First-principles data

crystal, space group, system, method, remark, result, expt.
EuInBr3, "Cmcm, no. 63", -, r²SCAN+rVV10 shifted to the HSE06 gap, -, refractive index in the long-wavelength limit 1.96; ε∞ 3.85; refractive index at 589 nm 2.04; optical birefringence (λ → ∞) 0.048; optical anisotropy Δn (589 nm) 0.069; optical absorption edge at 1 μm⁻¹ (direct transitions only) 2.68 eV, -
C8H6Br2CuN2, "C2/m, no. 12", -, HSE06 hybrid DFT, -, maximum absolute local magnetic moment on Cu (atomic-sphere integration) 0.63 μB, -
dittmarite-type KMgPO4·H2O, -, -, r²SCAN+rVV10, -, atomic volume 10.7 Å^3/atom, "volume = 10.95 Å³/atom (224 K, diffraction)"
InGeS3, "P-31m, no. 162", "Cl_S, under the most favorable growth conditions for the defect", r²SCAN+rVV10 with HSE06 band edges, further charges may be stable, defect formation energy at mid-gap 0.54 eV, -
Zr2Mn3Al, "P63/mmc, no. 194", -, r2SCAN meta-GGA, -, imaginary dielectric function ε2 (interband only) at 3 eV 14; imaginary dielectric function ε2 (interband only) at 5 eV 7.6, -
Pb4Sn3Se7, "C2/m, no. 12", -, BLYP, -, calculated HOMO-LUMO gap 0.200 eV, -
Sr3(BO3)P, "P63/mmc, no. 194", "O_P, under the most favorable growth conditions for the defect", r²SCAN with HSE06 band edges, -, defect formation energy at mid-gap 2.15 eV, -
LaAu, "Cmcm, no. 63", -, r2SCAN meta-GGA, -, average vibrational frequency of the lanthanum atoms 90 cm^-1; average vibrational frequency of the gold atoms 67 cm^-1, -